Computed values

1. YCuSi (I41md): PBEsol, harmonic ω_upper/ω_lower for the first phonon band gap (PBEsol, 1 if none) 1.54, zero-point vibrational energy calculated with PBEsol 35.3 meV per atom, vibrational contribution to the entropy at T = 298 K from DFT-PBEsol 93.3 J/(mol K), harmonic lattice specific heat at 298 K computed with the PBEsol functional 69.0 J/(mol K)
2. 3C-carborundum (SiC) (F-43m, cubic): GGA-PBEsol average linear thermal expansion coefficient at 300 K 2.320 10⁻⁶/K, thermodynamic Grüneisen parameter γth at 300 K 0.705, constant-pressure heat capacity (Cp) at 300 K 27.30 J/(mol K), S_298.15 17.152 J/(mol K) [expt.: linear thermal expansion coefficient 4 10⁻⁶/K (beta, ceramic, 298 to 773 K, sintered with B and C, near full density), heat capacity 27 J/(mol K) (3C, 298 K), standard entropy 16.61 J/(mol K) (β, cubic, 298 K); SiC (phase not stated): Grüneisen parameter 0.76 (300 K)]
3. La3Th5 (Im-3m, cubic): PBEsol, quasi-harmonic to first order, at constant pressure, with the electrons' part, if any heat capacity at constant pressure at 300 K by PBEsol 208.0 J/(mol K)
4. BaPdBi (P63/mmc): PBEsol, harmonic, at constant volume harmonic lattice specific heat at 298 K computed with the PBEsol functional 73.5 J/(mol K)
5. As4Li4Mg3Zn (P-43m, cubic): PET-OMAD-S (machine-learned potential) average linear thermal expansion coefficient at 300 K 17.32 10⁻⁶/K, thermodynamic Grüneisen parameter γth at 300 K 1.239, constant-pressure heat capacity (Cp) at 300 K 274.8 J/(mol K), S_298.15 334.9 J/(mol K)
6. Li2IrGe (F-43m): PBEsol, harmonic, at constant volume harmonic lattice specific heat at 298 K computed with the PBEsol functional 85.2 J/(mol K)
7. hexagonal niobium diboride (NbB2), at 2 GPa: PET-OMAD-S (machine-learned potential) lowest zone-centre optic mode frequency (negative when imaginary) 406.7 1/cm, average linear thermal expansion coefficient at 300 K 8.585 10⁻⁶/K, in-plane (⊥ c) coefficient of linear thermal expansion at 300 K -2.704 10⁻⁶/K, linear thermal expansion coefficient parallel to the c axis at 300 K 31.16 10⁻⁶/K, thermodynamic Grüneisen parameter γth at 300 K 2.160, constant-pressure heat capacity (Cp) at 300 K 50.43 J/(mol K) [expt.: NbB2 (P6/mmm) at ambient pressure: linear thermal expansion coefficient 8 10⁻⁶/K (300 to 1300 K), linear thermal expansion coefficient 5.51 10⁻⁶/K (polycrystal, in the basal plane, 298 to 1023 K, high-temperature X-ray diffraction), linear thermal expansion coefficient 9.21 10⁻⁶/K (polycrystal, along c, 298 to 1023 K, high-temperature X-ray diffraction); NbB2 (hexagonal, P6/mmm) at ambient pressure: heat capacity 48 J/(mol K)]
8. scheelite-type BaMoO4 (I41/a), at 12 GPa: GGA-PBEsol lowest zone-centre optic mode frequency (negative when imaginary) 57.11 1/cm, average linear thermal expansion coefficient at 300 K 5.176 10⁻⁶/K, thermodynamic Grüneisen parameter γth at 300 K 0.753, constant-pressure heat capacity (Cp) at 300 K 113.64 J/(mol K), S_298.15 135.24 J/(mol K) [expt.: BaMoO4 (I41/a) at ambient pressure: linear thermal expansion coefficient 8.53 10⁻⁶/K (powder, 298 to 1273 K, high-temperature X-ray diffraction), heat capacity 118.4 J/(mol K) (298.15 K, low-temperature calorimetry), standard entropy 33 cal/(mol K) (298 K)]
9. Au3KS2 (P-3m1, trigonal), element: K: r²SCAN, harmonic, at constant volume Cv (r2SCAN, harmonic, T = 298 K) 141.0 J/(mol K)
10. ordered Mg2Sn0.75Si0.25 (Pm-3m, cubic): GGA-PBEsol average linear thermal expansion coefficient at 300 K 15.76 10⁻⁶/K, thermodynamic Grüneisen parameter γth at 300 K 1.402, constant-pressure heat capacity (Cp) at 300 K 71.37 J/(mol K), S_298.15 96.75 J/(mol K)
11. antifluorite dimagnesium germanide (Mg2Ge), at 3 GPa: GGA-PBE lowest zone-centre optic mode frequency (negative when imaginary) 231.2 1/cm, average linear thermal expansion coefficient at 300 K 12.88 10⁻⁶/K, thermodynamic Grüneisen parameter γth at 300 K 1.322, constant-pressure heat capacity (Cp) at 300 K 69.87 J/(mol K), S_298.15 85.89 J/(mol K) [expt.: Mg2Ge (Fm-3m) at ambient pressure: linear thermal expansion coefficient 15 10⁻⁶/K (300 K), Grüneisen parameter 1.38 (high-temperature value, thermal expansion), heat capacity 16.62 cal/(mol K) (298 K), standard entropy 20.67 cal/(mol K) (298 K)]
12. InBNP (R3m): GGA-PBEsol lowest zone-centre optic mode frequency (negative when imaginary) 140.0 1/cm, average linear thermal expansion coefficient at 300 K 4.585 10⁻⁶/K, in-plane (⊥ c) coefficient of linear thermal expansion at 300 K 5.288 10⁻⁶/K, linear thermal expansion coefficient parallel to the c axis at 300 K 3.178 10⁻⁶/K, thermodynamic Grüneisen parameter γth at 300 K 0.871, constant-pressure heat capacity (Cp) at 300 K 70.60 J/(mol K)
13. Ca2NNa (P-3m1, trigonal): a learned potential, harmonic, at constant volume, on a structure that the potential relaxed and DFT didn't harmonic phonon heat capacity at 298 K calculated with a machine-learned potential 90.0 J/(mol K)
14. α-ditantalum carbide (Ta2C) (P-3m1, trigonal), at 6 GPa: GGA-PBEsol lowest zone-centre optic mode frequency (negative when imaginary) 134.3 1/cm, average linear thermal expansion coefficient at 300 K 3.738 10⁻⁶/K, in-plane (⊥ c) coefficient of linear thermal expansion at 300 K 3.895 10⁻⁶/K, linear thermal expansion coefficient parallel to the c axis at 300 K 3.423 10⁻⁶/K, thermodynamic Grüneisen parameter γth at 300 K 1.366, constant-pressure heat capacity (Cp) at 300 K 59.28 J/(mol K) [expt.: Ta2C (P-3m1) at ambient pressure: linear thermal expansion coefficient 7.8 10⁻⁶/K, heat capacity 60.95 J/(mol K) (298.15 K)]
15. K4P2Zn (R-3m, rhombohedral): GGA-PBEsol lowest zone-centre optic mode frequency (negative when imaginary) 52.09 1/cm, average linear thermal expansion coefficient at 300 K 25.94 10⁻⁶/K, in-plane (⊥ c) coefficient of linear thermal expansion at 300 K 33.45 10⁻⁶/K, linear thermal expansion coefficient parallel to the c axis at 300 K 10.91 10⁻⁶/K, thermodynamic Grüneisen parameter γth at 300 K 1.198, constant-pressure heat capacity (Cp) at 300 K 171.64 J/(mol K)
16. ordered AlP0.5As0.5 (R3m, rhombohedral): GGA-PBEsol lowest zone-centre optic mode frequency (negative when imaginary) 61.49 1/cm, average linear thermal expansion coefficient at 300 K 3.595 10⁻⁶/K, thermodynamic Grüneisen parameter γth at 300 K 0.520, constant-pressure heat capacity (Cp) at 300 K 42.86 J/(mol K), S_298.15 48.38 J/(mol K)
17. rock salt magnesium monoxide (MgO): GGA-PBEsol average linear thermal expansion coefficient at 300 K 10.91 10⁻⁶/K, thermodynamic Grüneisen parameter γth at 300 K 1.558, constant-pressure heat capacity (Cp) at 300 K 37.94 J/(mol K), S_298.15 27.92 J/(mol K) [expt.: linear thermal expansion coefficient 13.5 10⁻⁶/K (approximate), Grüneisen parameter 1.55 (periclase, single crystal, 298 K), heat capacity 37.2 J/(mol K) (300 K), standard entropy 26.94 J/(mol K) (298.15 K)]
18. Sr2Ge (distrontium germanide) (Pnma, orthorhombic): PET-OMAD-S (machine-learned potential) lowest zone-centre optic mode frequency (negative when imaginary) 58.08 1/cm, average linear thermal expansion coefficient at 300 K 17.91 10⁻⁶/K, thermodynamic Grüneisen parameter γth at 300 K 1.179, constant-pressure heat capacity (Cp) at 300 K 74.49 J/(mol K), S_298.15 131.82 J/(mol K)
19. YBi (yttrium monobismuthide) (P63/mmc, hexagonal), element: Y: PBEsol, harmonic, at constant volume harmonic lattice specific heat at 298 K computed with the PBEsol functional 48.8 J/(mol K)
20. Ag3S4Sb (R3c, rhombohedral): a learned potential, harmonic, at constant volume, on a structure that the potential relaxed and DFT didn't harmonic phonon heat capacity at 298 K calculated with a machine-learned potential 184.8 J/(mol K)
21. GdH2Ir (P63/mmc, hexagonal), element: H: a learned potential, harmonic, on a structure that the potential relaxed and DFT didn't edge ratio ν_high/ν_low of the lowest-lying vibrational band gap predicted by an ML potential (1 for a gapless spectrum) 5.03, zero-point energy from a machine-learned potential 129.5 meV per atom, vibrational contribution to the entropy at T = 298 K (ML potential) 95.6 J/(mol K), hydrogen phonon band centre from a machine-learned interatomic potential 1294 1/cm, √⟨u²⟩ per Cartesian direction for H at T = 298 K (machine-learned force field) 0.146 Å
22. AlB2-type titanium diboride (TiB2) (P6/mmm, hexagonal): PET-OMAD-S (machine-learned potential) average linear thermal expansion coefficient at 300 K 5.469 10⁻⁶/K, thermodynamic Grüneisen parameter γth at 300 K 1.348, constant-pressure heat capacity (Cp) at 300 K 44.40 J/(mol K), S_298.15 27.669 J/(mol K) [expt.: linear thermal expansion coefficient 8.1 10⁻⁶/K (298 to 1573 K), heat capacity 10.58 cal/(mol K) (298 K), standard entropy 28 J/(mol K) (298 K)]
23. Cu2P2SSe (P21, monoclinic): a learned potential, harmonic, at constant volume, on a structure that the potential relaxed and DFT didn't harmonic phonon heat capacity at 298 K calculated with a machine-learned potential 132.0 J/(mol K)
24. ordered Zn0.5Cd0.5Se (P-4m2, tetragonal): PET-OMAD-S (machine-learned potential) average linear thermal expansion coefficient at 300 K 6.772 10⁻⁶/K, thermodynamic Grüneisen parameter γth at 300 K 0.722, constant-pressure heat capacity (Cp) at 300 K 47.98 J/(mol K), S_298.15 79.16 J/(mol K)
25. HgO2Sr (R-3m, rhombohedral): GGA-PBEsol S_298.15 125.12 J/(mol K)
26. InBNAs (R3m): GGA-PBEsol S_298.15 79.88 J/(mol K)
27. CaHNbO4 (P21, monoclinic): a learned potential, harmonic, at constant volume, on a structure that the potential relaxed and DFT didn't harmonic phonon heat capacity at 298 K calculated with a machine-learned potential 118.3 J/(mol K)
28. L12 Al3Lu: PBEsol, quasi-harmonic to first order, at constant pressure heat capacity at constant pressure at 300 K by PBEsol 94.0 J/(mol K)
29. L12 Pt3Zn (Pm-3m): GGA-PBEsol average linear thermal expansion coefficient at 300 K 9.866 10⁻⁶/K, thermodynamic Grüneisen parameter γth at 300 K 2.603, constant-pressure heat capacity (Cp) at 300 K 100.88 J/(mol K), S_298.15 160.96 J/(mol K)
30. ZrCu2In (Fm-3m): GGA-PBEsol lowest zone-centre optic mode frequency (negative when imaginary) 135.3 1/cm, average linear thermal expansion coefficient at 300 K 12.16 10⁻⁶/K, thermodynamic Grüneisen parameter γth at 300 K 1.932, constant-pressure heat capacity (Cp) at 300 K 98.76 J/(mol K), S_298.15 149.52 J/(mol K)
31. orthorhombic zinc germanium dinitride (ZnGeN2) (Pna21, orthorhombic), element: Ge: r²SCAN+rVV10, harmonic ratio of the frequencies just above and just below the lowest phonon gap in r2SCAN (1 for a gapless spectrum) 1.35, zero-point energy (ZPE) calculated with r2SCAN 77.8 meV per atom, entropy of lattice vibrations at 298 K at the r2SCAN level 67.2 J/(mol K), germanium phonon band centre ωav (r2SCAN) 284 1/cm, r²SCAN average force constant of germanium 455 N/m, RMS displacement of Ge along one axis at 0 K (r2SCAN) 0.0326 Å
32. half-Heusler AuScSn, element: Au: PBEsol, harmonic, at constant volume harmonic lattice specific heat at 298 K computed with the PBEsol functional 71.4 J/(mol K)